crystal & space group & functional & remark & result & measured \\
\hline
UZr2 & P-6m2 & r2SCAN & - & maximum atomic magnetic moment μ$_{max}$ 2.16 μB; spontaneous magnetization 0.39 T; absolute value of the spin polarization at E$_F$ 55 %; energy by which FM order is favored over the best competing order 10 meV per magnetic atom & - \\
orthorhombic GdN$_5$Sn$_3$ & No. 63 & PBE & - & maximum atomic magnetic moment μ$_{max}$ 6.79 μB; spontaneous magnetization 0.00 T; energy by which FM order is favored over the best competing order -3 meV per magnetic atom & - \\
Y4Ag4O9 & Pm & r2SCAN & - & maximum atomic magnetic moment μ$_{max}$ 0.73 μB; spontaneous magnetization 0.00 T; energy by which FM order is favored over the best competing order -11 meV per magnetic atom & - \\
monoclinic MnO$_2$Sr & No. 10 & r2SCAN+U & - & maximum atomic magnetic moment μ$_{max}$ 4.30 μB; spontaneous magnetization 0.00 T; energy by which FM order is favored over the best competing order -53 meV per magnetic atom & - \\
tetragonal LiO$_4$Os & No. 82 & PBE & - & maximum atomic magnetic moment μ$_{max}$ 0.31 μB; spontaneous magnetization 0.08 T; absolute value of the spin polarization at E$_F$ 100 %; energy by which FM order is favored over the best competing order 14 meV per magnetic atom & - \\
tetragonal CrF$_6$FeLi & No. 102 & PBE & - & maximum atomic magnetic moment μ$_{max}$ 3.42 μB; spontaneous magnetization 0.11 T; energy by which FM order is favored over the best competing order -37 meV per magnetic atom & - \\
CoHf2N2 & I4/mmm & r2SCAN & - & maximum atomic magnetic moment μ$_{max}$ 1.02 μB; spontaneous magnetization 0.16 T; absolute value of the spin polarization at E$_F$ 80 %; energy by which FM order is favored over the best competing order 19 meV per magnetic atom & - \\
tetragonal B$_2$EuRh$_2$ & No. 139 & PBE & - & maximum atomic magnetic moment μ$_{max}$ 6.70 μB; spontaneous magnetization 1.05 T; absolute value of the spin polarization at E$_F$ 48 %; energy by which FM order is favored over the best competing order 2 meV per magnetic atom & - \\
monoclinic BrClMn & No. 14 & r2SCAN+rVV10 & - & maximum atomic magnetic moment μ$_{max}$ 4.43 μB; spontaneous magnetization 0.00 T; energy by which FM order is favored over the best competing order -4 meV per magnetic atom & - \\
orthorhombic Li$_2$Mn$_6$Na$_3$P$_6$ & No. 35 & PBE & - & maximum atomic magnetic moment μ$_{max}$ 2.72 μB; spontaneous magnetization 0.00 T; absolute value of the spin polarization at E$_F$ 0.0 %; energy by which FM order is favored over the best competing order -28 meV per magnetic atom & - \\
cubic NiO$_6$SeSr$_2$ & No. 225 & r2SCAN & - & maximum atomic magnetic moment μ$_{max}$ 1.60 μB; spontaneous magnetization 0.00 T; energy by which FM order is favored over the best competing order -75 meV per magnetic atom & - \\
cubic CsFeO$_2$ & - & r2SCAN & - & maximum atomic magnetic moment μ$_{max}$ 3.45 μB; spontaneous magnetization 0.00 T; energy by which FM order is favored over the best competing order -554.9 meV per magnetic atom & CsFeO2 (Pbca): ordered moment = 3.9 μB (for Fe, neutron powder diffraction) \\
PbGd2O2 & I4/mmm & r2SCAN & - & maximum atomic magnetic moment μ$_{max}$ 6.85 μB; spontaneous magnetization 0.00 T; absolute value of the spin polarization at E$_F$ 0.0 %; energy by which FM order is favored over the best competing order -9 meV per magnetic atom & - \\
tetragonal H$_2$Pd$_3$Pt$_4$Rh$_3$ & No. 115 & r2SCAN & the magnetic order is undecided & maximum atomic magnetic moment μ$_{max}$ 0.17 μB; spontaneous magnetization 0.07 T; absolute value of the spin polarization at E$_F$ 5 %; energy by which FM order is favored over the best competing order 0.0 meV per magnetic atom & - \\
cubic Mn$_3$NRu & No. 221 & r2SCAN & - & maximum atomic magnetic moment μ$_{max}$ 3.06 μB; spontaneous magnetization 0.00 T; absolute value of the spin polarization at E$_F$ 0.0 %; energy by which FM order is favored over the best competing order -153 meV per magnetic atom & - \\
trigonal Cs$_2$IrLi$_4$O$_6$ & No. 164 & r2SCAN & - & maximum atomic magnetic moment μ$_{max}$ 1.24 μB; spontaneous magnetization 0.00 T & - \\
rhombohedral CoMnS$_2$ & No. 160 & r2SCAN & - & maximum atomic magnetic moment μ$_{max}$ 4.02 μB; spontaneous magnetization 0.00 T; energy by which FM order is favored over the best competing order -235 meV per magnetic atom & - \\
tetragonal Mn$_2$O$_4$Sr & No. 88 & r2SCAN & - & maximum atomic magnetic moment μ$_{max}$ 3.09 μB; spontaneous magnetization 0.00 T; energy by which FM order is favored over the best competing order -68 meV per magnetic atom & - \\
hexagonal O$_3$RbRu & No. 194 & r2SCAN & - & maximum atomic magnetic moment μ$_{max}$ 1.21 μB; spontaneous magnetization 0.00 T; energy by which FM order is favored over the best competing order -251 meV per magnetic atom & - \\
triclinic F$_3$LiNi & No. 1 & r2SCAN+rVV10 & the magnetic order is undecided & maximum atomic magnetic moment μ$_{max}$ 1.71 μB; spontaneous magnetization 0.00 T; energy by which FM order is favored over the best competing order -12 meV per magnetic atom & - \\
orthorhombic FeTe & No. 38 & r2SCAN & - & maximum atomic magnetic moment μ$_{max}$ 3.12 μB; spontaneous magnetization 0.00 T; absolute value of the spin polarization at E$_F$ 0.0 %; energy by which FM order is favored over the best competing order -100 meV per magnetic atom & FeTe (P4/nmm): ordered moment = 2.3 μB (for Fe, approximate) \\
BaEuO2 & R-3m & r2SCAN & the magnetic order is undecided & maximum atomic magnetic moment μ$_{max}$ 6.56 μB; spontaneous magnetization 1.09 T; absolute value of the spin polarization at E$_F$ 83 %; energy by which FM order is favored over the best competing order 1 meV per magnetic atom & - \\
LuCoI4F & P-42c & r2SCAN+U & the magnetic order is undecided & maximum atomic magnetic moment μ$_{max}$ 2.62 μB; spontaneous magnetization 0.00 T; energy by which FM order is favored over the best competing order 0.0 meV per magnetic atom & - \\
orthorhombic Br$_5$Fe$_3$O$_2$ & No. 44 & r2SCAN+U+rVV10 & - & maximum atomic magnetic moment μ$_{max}$ 3.51 μB; spontaneous magnetization 0.00 T; energy by which FM order is favored over the best competing order -253 meV per magnetic atom & - \\